DFT results

[hybrid DFT (HSE06)] tetragonal ScInN2 in P-4m2, tetragonal, uniaxial [001] strain of +1.5%: theoretical direct band gap = 2.878 eV
[DFT (r2SCAN)] monoclinic ScIn4N5 in Cm, monoclinic, (010)-oriented surface, slab thickness = 3.5 Å: theoretical direct band gap = 1.350 eV
[evGW0@r2SCAN] orthorhombic SbF3 (antimony trifluoride) in Ama2, orthorhombic, at p = 1.5 GPa: theoretical direct band gap = 7.811 eV
[LAK] rhombohedral Al2PSb in R3m, rhombohedral, +2.4% biaxial strain parallel to (0001): theoretical direct band gap = 0.842 eV
[hybrid DFT (HSE06)] SrCaSn2O6 in Pmc21, on the lattice of SrCaPb2O6: theoretical direct band gap = 2.843 eV
[DFT (LDA)] orthorhombic InAl2P3 in Imm2, orthorhombic: theoretical direct band gap = 1.519 eV
[DFT-PBEsol] rhombohedral Mg2AsBiO6 in R3, rhombohedral: theoretical direct band gap = 2.642 eV
[hybrid DFT (HSE06)] Al3AsSb2 in P3m1: theoretical direct band gap = 1.103 eV
[hybrid DFT (HSE06)] tetragonal K2CaCl4 in I4/mmm, tetragonal: theoretical direct band gap = 6.185 eV
[LDA (VWN)] monoclinic BiSeBr (bismuth selenobromide) in P21/m, monoclinic, with the lattice vectors of BiTeBr: theoretical direct band gap = 1.528 eV; vs observed: BiSeBr (Pnma): smallest direct gap = 1.54 eV (film, room-temperature photoluminescence peak)
[hybrid DFT (HSE06)] rhombohedral In4BP5 in R3m, rhombohedral (remark: doubtful): theoretical direct band gap = 0.373 eV
[HSE12] Mg4ZnCdO6 in C2, +2% uniaxial strain along [010]: theoretical direct band gap = 4.496 eV
[hybrid DFT (HSE06)] trigonal Hf3PtS3Se5 in P3m1, trigonal, -2% biaxial strain parallel to (0001): theoretical direct band gap = 1.581 eV
[B3PW91] MgCd2PbSSe3 in Pm, on the lattice of MgCd2HgSSe3 (remark: doubtful): theoretical direct band gap = 2.899 eV
[HLE17] tetragonal AgCd2GaSe4 in I-4, tetragonal: theoretical direct band gap = 1.187 eV; vs observed: AgCd2GaSe4 (Pmn21): band gap = 1.7 eV (293 K, optical absorption edge)
[DD-RSH-CAM] rhombohedral MgSc2SnO6 in R3, rhombohedral: theoretical direct band gap = 6.690 eV